Calculated properties

DFT (PBEsol) run on double perovskite Sr2AlTaO6 (Fm-3m) finished: cell volume per atom = 11.7 Å³/atom
DFT (PBEsol) run on wurtzite MgSe (P63mc), +2.25% uniaxial strain along [1-100] finished: strain energy = 1.673 meV/atom, longitudinal stress in uniaxial tension (+) or compression (−) = 0.942 GPa
DFT (r2SCAN) run on CoRuZnSn (F-43m) finished: volume dependence of the magnetic moment, ∂ln m/∂ln V = 2.57, bulk modulus B = 162 GPa
DFT (r2SCAN) run on La5MgIr3O16 (P-1) finished: G = 66.8 GPa, E-modulus = 175 GPa, ν = 0.31, mass density = 8.05 g/cm3, bulk modulus B = 151 GPa, Ranganathan–Ostoja-Starzewski anisotropy index = 0.11
r2SCAN+U run on NiSn(PO4)2 (P21/m) finished: specific heat at constant volume at 298 K = 0.530 J g⁻¹ K⁻¹
hybrid DFT (HSE06) run on Ba2C3 (Pnnm) finished: mass density = 4.445 g/cm3, average distance from each atom to its closest neighbor = 1.941 Å, unit-cell edge length a = 6.776 Å, b = 7.516 Å, c-axis lattice parameter = 4.558 Å, avg. NN distance at the Ba site (5 neighbors) = 2.907 Å
DFT (r2SCAN) run on Tl2FePd3S6 (P-3m1) finished: valence-band separation Ev1 − Ev2 within the VBM spin channel = 0.01 eV
DFT (r2SCAN) run on ZrPd7 (I4/mmm) finished: lightness in the CIE L*a*b* color space = 84, CIELAB a* = -3, CIELAB yellow-blue coordinate b* = 7, CIELAB chroma = 7
r2SCAN+rVV10 run on Na2Mg(H2P2O7)2·4H2O (P21/m) finished: average atomic basin volume of sodium from Bader analysis = 8.7 Å³, average atomic basin volume of magnesium from Bader analysis = 4.6 Å³, average atomic basin volume of hydrogen from Bader analysis = 1.7 Å³, average atomic basin volume of phosphorus from Bader analysis = 2.9 Å³, average atomic basin volume of oxygen from Bader analysis = 17.2 Å³
DFT (r2SCAN) run on Ir2Si (Pnma) finished: average linear TEC at T = 100 K = 4.4 ×10⁻⁶ K⁻¹, average linear TEC at T = 200 K = 6.4 ×10⁻⁶ K⁻¹, average linear TEC at T = 300 K = 7.0 ×10⁻⁶ K⁻¹, average linear TEC at T = 400 K = 7.3 ×10⁻⁶ K⁻¹, average linear TEC at T = 500 K = 7.4 ×10⁻⁶ K⁻¹, average linear TEC at T = 700 K = 7.6 ×10⁻⁶ K⁻¹; vs expt.: linear thermal expansion coefficient = 9.37 10⁻⁶/K (powder, 298 to 1373 K, high-temperature X-ray diffraction)
r2SCAN+rVV10 run on Y4BiTe2Se (P2/m) finished: wavelength of the reflectance dip = 510 nm, dip reflectivity R_dip = 25 %
hybrid DFT (HSE06) run on ZnP2 (I41/amd) finished: calculated band gap = 0.00 eV; vs expt.: ZnP2 (P41212): band gap = 2.14 eV (300 K, indirect absorption edge)